First-principles data

In0.278Bi1.722Se3 [R-3m], random solid solution
functional: HSE06
calculated band gap Eg: 1.15 eV

MgZn3SeTe3 [Amm2]
functional: GAM
calculated band gap Eg: 0.83 eV

MgBeS2 [Cm]
functional: HSE06
calculated band gap Eg: 4.30 eV

BaMoF6 [R-3m], (11-20) surface, 11.2 Å film
functional: HISS
calculated band gap Eg: 2.90 eV

BaCu2As2 [I4/mmm]
functional: r²SCAN
calculated band gap Eg: 0.00 eV

NiAs-type AlAs, under uniaxial strain of +2% in the [0001] direction, other dimensions fixed
functional: PBEsol
calculated band gap Eg: 0.00 eV
experimental value: unstrained AlAs (F-43m): band gap = 2.2 eV (0 K)

Zr2Co3Al [P63/mmc], (10-10) surface, 13.1 Å film
functional: HSE03
calculated band gap Eg: 0.00 eV

CsCo2P6O18 [C2/m]
functional: HSE06
calculated band gap Eg: 0.00 eV

SiC [P3m1]
functional: HSE06
calculated band gap Eg: 2.63 eV
experimental value: SiC (6H): band gap = 3.03 eV (indirect; same value listed for 0 K and room temperature)

TlHHfF6 [P1]
functional: HSE06
calculated band gap Eg: 6.84 eV

SrSnN2 [R-3m]
functional: r2SCAN+rVV10
calculated band gap Eg: 1.54 eV

GdPdH4 [Cmcm]
functional: HSE06
calculated band gap Eg: 0.00 eV

Nb3Ir5 [Amm2]
functional: HSE06
calculated band gap Eg: 0.00 eV

BaGa4Se7 [Pmn2_1]
functional: HSE06
calculated band gap Eg: 2.70 eV
experimental value: BaGa4Se7 (Pc): band gap = 2.73 eV

MgZnMo2O8 [P2]
functional: r2SCAN+rVV10
calculated band gap Eg: 2.71 eV

Li2SnF6 [P321], (10-10)-plane biaxial strain: +1%
functional: HSE06
calculated band gap Eg: 7.98 eV

TlCaMnCl6 [P-3]
functional: HSE06
calculated band gap Eg: 1.59 eV

MgRh4Al3 [Cmmm], (001)-plane biaxial strain: +1.5%
functional: HSE06
calculated band gap Eg: 0.00 eV

Pd6SbTe2 [I4mm], (001)-plane biaxial strain: -1%
functional: r2SCAN+rVV10
calculated band gap Eg: 0.00 eV

KCu2NbS4 [Ama2]
functional: DD-r2SCANH with spin-orbit coupling
calculated band gap Eg: 3.31 eV

CdLaY [Cmcm]
functional: HSE03+SOC
calculated band gap Eg: 0.00 eV

MgRh2Sn4 [R-3m]
functional: PBEsol
calculated band gap Eg: 0.00 eV

GaB2As3 [P6_3mc]
functional: HSE06
calculated band gap Eg: 0.59 eV

LaBi3Ni4O12 [P1]
functional: HSE06
calculated band gap Eg: 1.62 eV